First-principles data

| Formula | Symmetry | Case | Theory | Remark | Result | lab value |
|---|---|---|---|---|---|---|
| trigonal Ga2AlPSb2 | P3m1 | - | PET-OMat-S (machine-learned potential) | - | volume 27.0 Å³ per atom | - |
| cubic GeSi7 | P-43m | - | r2SCANh | - | calculated band gap 1.01 eV | - |
| orthorhombic AlMo3N5 | Pmm2 | - | r2SCAN meta-GGA | - | energy of formation -0.72 eV per atom | - |
| BaS | P63/mmc | - | r2SCAN+rVV10 | - | energy above hull 64 meV/atom; cohesive energy 5.04 eV/atom; density 4.38 g/cm³ | BaS (Fm-3m): density = 4.25 g/cm³ (given as specific gravity); BaS (rock salt, Fm-3m): cohesive energy = 214.6 kcal/mol, or 4.653 eV per atom |
| Fe7Si | Pm-3 | (110) surface | r2SCAN meta-GGA | - | surface energy 2.22 J/m² | - |
| tetragonal BaCuSn | P4/nmm | - | HISS+SOC | - | density of states within about 0.2 eV of the Fermi level 0.506 states/eV per atom | - |
| trigonal cadmium metaarsenate | P-31m | at a temperature of 300 K | r2SCAN meta-GGA | - | cubic forces at classical thermal displacements percent of harmonic 11; four phonon percent of heat carrying phonons scattering 7; tunnelling percent of conductivity 3 | - |
| θ-aluminium oxide | - | - | HSE06 hybrid DFT | - | calculated smallest direct gap 6.893 eV | Al2O3 (corundum (alpha), R-3c): optical gap = 8.8 eV (300 K, optical spectroscopy) |
| cubic Sr2LuFeO6 | Fm-3m | (001)-plane biaxial strain: +2%, cell clamped out of plane | TM | not the ground state | net moment 0.30 μB per atom | - |
| monoclinic vanadyl arsenate | P21/c | - | r2SCAN meta-GGA | - | hole mass (at 13° from a) 5.8 m_e; hole mass (along b) 15 m_e; hole mass (at 13° from the normal to the ab plane) 17 m_e | - |
| (112)-oriented orthorhombic LiNO3·3H2O surface | Cmcm | terminated by O (out of NO3H) over H, NO2H (out of NO3H) and H, from the bulk band edges | HSE06 hybrid DFT | - | surface ionization energy 8.13 eV | - |
| hexagonal LaRh6Si4 | P-6m2 | - | r2SCAN meta-GGA | - | permittivity at 633 nm (ε1) 3.0; permittivity at 633 nm (ε2) 26 | - |
| Cs2Te2S | Cc | (111) surface | r2SCAN+rVV10 | - | surface energy 0.25 J/m² | - |
| orthorhombic Ba2LaIn3 | Cmmm | - | r2SCAN meta-GGA | - | states at the Fermi level 0.44 per eV per atom | - |
| Ag4Cu3Al | R3m | - | DFT-LDA | doubtful: it includes the strain energy of another functional's geometry | energy of formation 0.08 eV per atom | - |
| PdAs2(110) [Pa-3]/Bi2O2Te(103) [I4/mmm] junction | - | - | r2SCAN+rVV10 | - | shortest distance across 1.80 Å | - |
| orthorhombic holmium orthochromite | - | - | r2SCAN+U | - | rms displacement at 298 K (O, a) 0.068 Å; rms displacement at 298 K (O, b) 0.072 Å; rms displacement at 298 K (O, c) 0.070 Å | - |
| monoclinic Y4CoPtPd | P2/m | - | DFT-LDA | doubtful: it includes the strain energy of another functional's geometry | energy of formation -0.62 eV per atom | - |
| tetragonal Cu2CaGeTe4 | I-42m | -1.6% (100) biaxial strain | r2SCAN meta-GGA | - | calculated band gap 0.75 eV | - |
| trigonal CsNpVCl6 | P312 | 237Np Mössbauer effect | r2SCAN meta-GGA | - | isomer shift against NpAl2 (Np) 29 mm/s | - |
| trigonal K3TlNp2O9 | P-3m1 | - | HSE06 hybrid DFT | - | calculated least direct gap 3.28 eV | - |
| orthorhombic Fe3Pd13 | Amm2 | neutral Fe vacancy (V(Fe)) | r2SCAN meta-GGA | - | change of the net moment by a vacancy -3.4 μB | - |
| triclinic MgNb4O10 | P1 | at a temperature of 300 K | r2SCAN meta-GGA | - | cubic forces at classical thermal displacements percent of harmonic 15; four phonon percent of heat carrying phonons scattering 4; tunnelling percent of conductivity 7 | - |
| RbScSnTe3 | P21/m | - | r2SCAN+rVV10 | - | energy of formation -1.07 eV per atom | - |
| (0001)-oriented hexagonal Ta5Si3N surface | P63/mcm | - | r2SCAN meta-GGA | - | work function 3.67 eV | - |
| monoclinic P4N4F8 | P21/c | - | r2SCAN+rVV10 | - | electron density of states mass 0.59 m_e; effective density of conduction states at 300 K 1.2e+19 per cm³; distance to the next conduction band 0.59 eV; hole mass 5.4 m_e; hole density of states mass 11 m_e; effective density of valence states at 300 K 8.9e+20 per cm³ | - |
| tetragonal Hg2SnSe4 | I-4 | negative charge carriers (e⁻) | HSE06+SOC | - | highest power factor over relaxation time (300 K) 1.2 ×10¹⁰ W/(m K² s); highest power factor over relaxation time (600 K) 3.4 ×10¹⁰ W/(m K² s); highest power factor over relaxation time (900 K) 6.1 ×10¹⁰ W/(m K² s) | - |
| tetragonal MgZnSe2 | I-42d | - | r2SCAN+rVV10 | - | bulk modulus 58 GPa | - |
| monoclinic ZrIrZn11 | C2/m | - | r2SCAN meta-GGA | - | electrons per atom (filled shells, Zr 4d) 3.7; band centre from the Fermi level (filled shells, Zr 4d) -1.92 eV; electrons per atom (filled shells, Ir 5d) 8.6; band centre from the Fermi level (filled shells, Ir 5d) -2.93 eV; electrons per atom (filled shells, Zn 3d) 10; band centre from the Fermi level (filled shells, Zn 3d) -7.74 eV | - |
| orthorhombic La3ScSe6 | Pnnm | - | r2SCAN+rVV10 shifted to the HSE06 gap | - | refractive index at long wavelengths 2.84; electronic permittivity 8.04; refractive index at 589 nm 3.15; birefringence at long wavelengths 0.033; birefringence at 589 nm 0.032; onset of direct absorption at 1 per μm 1.63 eV | - |
| SnGe7Te8 | R3m | Bi on Te's site | a hydrogen-like model (on r2SCAN+rVV10's band mass) | a hydrogen-like estimate | defect's acceptor level, above the valence-band top 0.00 eV; defect's deepest level, from the nearer band edge 0.00 eV | - |
| monoclinic TaPd8Zn2 | C2/m | - | r2SCAN meta-GGA | - | mean interband ε2 from 800 to 2500 nm 45 | - |